Crystal & Symmetry & Case & experiment & Method & Remark & Result \\
\hline
B2 calcium telluride & - & - & CaTe (Fm-3m): optical gap = 4.1 eV & r2SCAN+rVV10 & - & calculated E_gap 0.18 eV \\
ScSeS & P1̄, No. 2 & 300 K & - & r2SCAN & - & κL ∥ a (within one 100 nm grain) 2.3 W/(m K); grain-interior phonon thermal conductivity parallel to b at 100 nm grain size 2.4 W/(m K); κL ∥ c (within one 100 nm grain) 1.9 W/(m K) \\
NiCuSn₂ & Pmma, No. 51 & - & - & r2SCAN & - & hyperbolic window width 0.00 eV; mean ε2 over 800–2500 nm (interband only, no Drude term) 52 \\
V₈Cr₂Mn & C2/m, No. 12 & - & - & r2SCAN & - & volume 12.6 Å³/atom \\
ordered In₀.₆Al₀.₄Sb₀.₄As₀.₆ & R3m, No. 160 & -1% axial strain in the [11̄00] direction & - & PBEsol & - & frequency of the lowest Γ-point optical mode (negative values denote imaginary frequencies) 27.83 cm^-1 \\
scandium dioxide & C2/m, No. 12 & - & - & r2SCAN & - & modulus of elasticity in shear 95.0 GPa; Young's modulus 244 GPa; transverse contraction ratio 0.29; calculated density 4.04 g/cm³; hydrostatic bulk modulus 190 GPa; AU 0.54 \\
CaPb₂O₂Cl₂ & C2/m, No. 12 & sheet, 1 ML & - & vdW-DF2 & - & cleavage energy 0.39 J m⁻² \\
iron digermanide & C2/m, No. 12 & - & - & r2SCAN & - & net magnetic moment μ 0.00 Bohr magnetons per atom \\
C₂₆H₁₈Br₄CuN₄O₂ & P1̄, No. 2 & - & - & r2SCAN+rVV10 & - & ⟨V_Bader⟩(N) 13.9 Å³; ⟨V_Bader⟩(H) 5.9 Å³; ⟨V_Bader⟩(Cu) 12.1 Å³; ⟨V_Bader⟩(C) 9.7 Å³; ⟨V_Bader⟩(O) 13.9 Å³; ⟨V_Bader⟩(Br) 38.9 Å³ \\
Fe2O3 & Pna21 & at 300 K & - & r2SCAN+U & - & phonon frequency at which cumulative κ_lat reaches 50% of the total 63 cm^-1; phonon frequency at which cumulative κ_lat reaches 90% of the total 187 cm^-1 \\
(001)-oriented Ba₃₂Ga₁₂O surface & P1̄, No. 2 & - & - & RPBE & on (001), next to Ba and Ga & RPBE activation energy for N₂* dissociation 1.09 eV; Ea(N₂(g) dissociative adsorption, RPBE) 0.16 eV; RPBE energy of N₂ fragments coadsorbed on neighboring sites -1.51 eV \\
orthorhombic Co₂Si(001)/orthorhombic Cu₃AsS₄(010) interface & - & - & - & r2SCAN+rVV10 & this method failed a lab check: work of separation & work of separation 2.30 J m⁻² \\
KRhTe₂ & P3̄m1, No. 164 & - & - & r2SCAN+rVV10 & - & nearest-neighbour Rh–Te distance 2.69 Å; nearest-neighbour K–Te distance 3.47 Å \\
Mg₂Zn₃Ga₂ & C2/m, No. 12 & - & - & r2SCAN & - & Zn 3d projected DOS at the Fermi level (states/eV per Zn atom) 0.008; Ga 4s projected DOS at the Fermi level (states/eV per Ga atom) 0.062; Ga 4p projected DOS at the Fermi level (states/eV per Ga atom) 0.34 \\
BiSc₃S₆ & P2₁/m, No. 11 & - & - & r2SCAN & - & mean vibrational wavenumber of the Bi sublattice 67 cm^-1; mean vibrational wavenumber of the Sc sublattice 198 cm^-1; mean vibrational wavenumber of the S sublattice 232 cm^-1 \\
Si₂O₃(OH)₂ & C2, No. 5 & - & Si2O3(OH)2 (phase not stated): formation enthalpy = -499.2 kcal/mol (298 K) & r2SCAN+rVV10 & - & ΔHf -2.36 eV atom⁻¹ \\